Computed values

| formula | symmetry | functional | estimated Ce³⁺ 5d→4f emission energy [eV] |
|---|---|---|---|
| Rb2GdScO4 | P2/c | an estimate of Ce³⁺'s light (PBEsol ΔSCF and a learned potential's force constants, scaled to measurement) | 1.91 |
| NaLa5Si12O2N20 | P4 | an estimate of Ce³⁺'s light (r2SCAN+U ΔSCF and a learned potential's force constants, scaled to measurement) | 2.36 |